Experimental results

BaGd2CuO5 (Pnma, Z = 4, diffraction) | experimental | unit cell volume 509.6 Å³, or 14.16 Å³ per atom
Rb (bcc, Im-3m, 2 atoms per cell) | experimental | unit cell volume 174.7 Å³, or 87.34 Å³ per atom
EuMnPF (P4/nmm, Z = 2, 293 K, diffraction) | experimental | unit cell volume 145.3 Å³, or 18.16 Å³ per atom
Fe3O4 (Fd-3m, Z = 8, diffraction) | experimental | unit cell volume 591.8 Å³, or 10.57 Å³ per atom
FeSe (NiAs type, P63/mmc, Z = 2, composition may deviate from nominal) | experimental | unit cell volume 66.25 Å³, or 16.56 Å³ per atom
ZnBaLa2S5 (tetragonal, I4/mcm, Z = 4) | experimental | unit cell volume 871.1 Å³, or 24.20 Å³ per atom
RuTe2 (pyrite, Pa-3, Z = 4) | experimental | unit cell volume 261 Å³, or 21.75 Å³ per atom
Er4Rh7Ge6 (U4Re7Si6 type, Im-3m, 34 atoms per cell) | experimental | unit cell volume 571 Å³, or 16.79 Å³ per atom